First-principles data

Task: estimate the r²SCAN+rVV10 result for monoclinic MnCaS2O8 (space group C2/m).
Answer: average volume per atom 12.6 Å³/atom

Task: estimate the DFT-r2SCAN result for cubic IrRhP (space group F-43m).
Answer: average volume per atom 14.1 Å³/atom

Q: What does r²SCAN+rVV10 give for monoclinic U2PaCs2S6 (space group C2/m)?
A: The average volume per atom is 32.3 Å³/atom.

In the lab, CrTiP (P-62m) shows a volume of 12.96 Å³/atom (diffraction).
Task: estimate the DFT-HSE06 result for hexagonal CrTiP (space group P-62m).
Answer: average volume per atom 12.4 Å³/atom

Q: What does DFT-r2SCAN give for rhombohedral NbTa3Li4O12 (space group R3)?
A: The average volume per atom is 10.5 Å³/atom.

Task: estimate the r²SCAN+SOC result for orthorhombic PdSbAs (space group Pmn21) ((001) biaxial strain, ε = -0.8%).
Answer: average volume per atom 21.1 Å³/atom

Q: What does r²SCAN+U+rVV10 give for rhombohedral CoCaRb2Cl6 (space group R-3m)?
A: The average volume per atom is 26.6 Å³/atom.

Task: estimate the r²SCAN+U result for monoclinic Sn8TiThCr7As7O48 (space group C2).
Answer: average volume per atom 10.7 Å³/atom

Task: estimate the DFT-PBEsol result for tetragonal Nb3B2 (space group P4/mbm).
Answer: average volume per atom 12.4 Å³/atom

Experiment gives unstrained MgSiO3 (Pbca) a volume of 10.43 Å³/atom (diffraction).
Task: estimate the rigid-ion Morse (force field) result for high-pressure clinoenstatite (MgSiO3) ((100) biaxial strain, ε = -1%).
Answer: average volume per atom 10.9 Å³/atom

Task: estimate the r²SCAN+U result for orthorhombic IrFeY2O7 (space group Imma).
Answer: average volume per atom 11.9 Å³/atom

Q: What does DFT-r2SCAN give for tetragonal Ga4PtNi (space group P4/mmm)?
A: The average volume per atom is 16.1 Å³/atom.